Simulation summary

Fe₂CoCuB₄ [Imm2] by PBEsol => unit-cell parameter a 2.898 Å, b 2.974 Å, cell length c 14.59 Å, ρ_calc 7.328 g cm⁻³, avg. NN distance r_NN 1.938 Å, distance from iron to the closest atom in its first coordination shell 1.999 Å
Sb2Se2Te [R3m], Be substituting for Sb (next to 3 Se and 3 Te), 25% Be by r²SCAN+rVV10 => unit-cell parameter a 4.014 Å, cell length c 29.82 Å, mean dopant-site bond length (CN = 6) 3.115 Å, ΔV_atom/V_atom -4.308 %
Ti₂GaC MAX phase by PBEsol => unit-cell parameter a 3.044 Å, cell length c 13.30 Å [expt.: a = 3.07, c = 13.52 Å (MAX phase)]
Fe₂As [P4/nmm] by BLYP => unit-cell parameter a 3.913 Å, cell length c 5.685 Å [expt.: a = 3.634, c = 5.985 Å (Cu2Sb type)]
hexagonal InFeO3 [P63/mmc] by r2SCAN (remark: not the ground state) => unit-cell parameter a 3.354 Å, cell length c 12.19 Å, ρ_calc 6.113 g cm⁻³, avg. NN distance r_NN 2.017 Å, distance from iron to the closest atom in its first coordination shell 1.937 Å, maximum first-shell Fe–neighbour separation r_max 2.007 Å [expt.: a = 3.327, c = 12.175 Å (296 K, diffraction)]
Hf₂Zr₄AgAu [P4/mmm] by r2SCAN => unit-cell parameter a 3.201 Å, cell length c 8.305 Å, ρ_calc 10.02 g cm⁻³, avg. NN distance r_NN 3.040 Å, mean nearest-neighbour (NN) distance of silver for a coordination number of 12 3.073 Å, mean nearest-neighbour (NN) distance of gold for a coordination number of 12 3.073 Å
V₂SnO₆ [P3̄1m], spin polarisation off by r2SCAN => unit-cell parameter a 4.850 Å, cell length c 4.580 Å, ρ_calc 5.635 g cm⁻³, avg. NN distance r_NN 1.929 Å
Cu₂HgSnS₂Te₂ [Fmm2], Ag-for-Hg substitution (Ag_Hg), sublattice concentration 1/4 by r2SCAN => unit-cell parameter a 8.257 Å, b 8.370 Å, cell length c 11.76 Å, mean dopant-site bond length (CN = 4) 2.663 Å, ΔV_atom/V_atom -0.966 %
CsSbSe₂ [P2₁/c] by HSEsol => unit-cell parameter a 7.626 Å, b 10.206 Å, cell length c 7.345 Å, unit cell parameter beta 101.90 degrees
Mo₃Co₃Cu [R3m], at 4 GPa by PBEsol => unit-cell parameter a 2.624 Å, cell length c 44.28 Å, ρ_calc 9.964 g cm⁻³, avg. NN distance r_NN 2.531 Å, distance from molybdenum to the closest atom in its first coordination shell 2.528 Å, maximum first-shell Mo–neighbour separation r_max 2.919 Å
NiAs-type NbS [P6₃/mmc] by r2SCAN => unit-cell parameter a 3.297 Å, cell length c 6.631 Å [expt.: a = 3.32, c = 6.46 Å (NiAs type, 298 K)]
AgAu₂InBi₂ [P4̄m2] by r2SCAN => unit-cell parameter a 4.736 Å, cell length c 6.790 Å, ρ_calc 11.28 g cm⁻³, avg. NN distance r_NN 2.911 Å, mean nearest-neighbour (NN) distance of gold for a coordination number of 8 2.913 Å
MgZn₂O₃ [Imm2] by r2SCAN => unit-cell parameter a 3.234 Å, b 9.673 Å, cell length c 4.540 Å, ρ_calc 4.750 g cm⁻³, avg. NN distance r_NN 1.966 Å, minimum pair distance r_min around Zn sites 1.977 Å
Ti₃SiO [Cmcm], N-for-O substitution (N_O), sublattice concentration 1/6 by r2SCAN => unit-cell parameter a 3.152 Å, b 10.33 Å, cell length c 7.962 Å, mean dopant-site bond length (CN = 6) 2.095 Å, ΔV_atom/V_atom 0.059 %
defect chalcopyrite CdGa2S4 [I-4] by vdW-DF-cx => unit-cell parameter a 5.523 Å, cell length c 10.179 Å [expt.: a = 5.577, c = 10.08 Å (thiogallate)]
CdAs₂ [I4₁22], Cu-for-Cd substitution (Cu_Cd), sublattice concentration 1/8 by r2SCAN => unit-cell parameter a 7.992 Å, cell length c 4.654 Å, mean dopant-site bond length (CN = 4) 2.492 Å, ΔV_atom/V_atom -2.878 %
HfAu₂ [I4/mmm] by r2SCAN => unit-cell parameter a 3.553 Å, cell length c 8.723 Å [expt.: a = 3.527, c = 8.663 Å (MoSi2 type)]
BaMnP [P4/nmm] by PBEsol => unit-cell parameter a 3.772 Å, cell length c 10.17 Å, ρ_calc 5.126 g cm⁻³, avg. NN distance r_NN 2.567 Å
CrO₂Cl₂ [P2₁], at 1.5 GPa by HSE06+D3 => unit-cell parameter a 6.243 Å, b 4.801 Å, cell length c 6.922 Å, ρ_calc 2.584 g cm⁻³, avg. NN distance r_NN 1.764 Å, distance from oxygen to the closest atom in its first coordination shell 1.550 Å
Ba₆Al₄(B₆O₁₃)(B₆O₁₄)(BO₃)₂ [P1̄] by rev-vdW-DF2 => unit-cell parameter a 7.042 Å, b 13.897 Å, cell length c 14.761 Å, interaxial angle alpha 86.37 degrees, unit cell parameter beta 89.07 degrees, angle between the a and b axes 83.37 degrees
Mg₄ZnS₃Se₂ [R3m], +0.5% equibiaxial strain in (0001) by r2SCAN => unit-cell parameter a 4.064 Å, cell length c 49.40 Å, ρ_calc 2.938 g cm⁻³, avg. NN distance r_NN 2.445 Å, distance from sulfur to the closest atom in its first coordination shell 2.337 Å, maximum first-shell S–neighbour separation r_max 2.472 Å
TiNbCo₈Cu₂ [Cm], Zn-for-Cu substitution (Zn_Cu) (next to 12 Co, 3 Cu and 1 Nb), sublattice concentration 1/6 by r2SCAN (remark: doubtful) => unit-cell parameter a 8.134 Å, b 4.700 Å, cell length c 8.152 Å, mean dopant-site bond length (CN = 16) 2.772 Å, ΔV_atom/V_atom 0.370 %
LiClO4 [Pnma] by HSE06 => unit-cell parameter a 8.668 Å, b 6.942 Å, cell length c 4.889 Å [expt.: a = 8.657, b = 6.913, c = 4.832 Å (diffraction, on the paper's own axes)]
Co9AgCu2 [P-1], -1.5% biaxial strain in the (001) plane by PBEsol => unit-cell parameter a 4.275 Å, b 6.541 Å, cell length c 9.838 Å, ρ_calc 9.663 g cm⁻³, avg. NN distance r_NN 2.418 Å, distance from silver to the closest atom in its first coordination shell 2.516 Å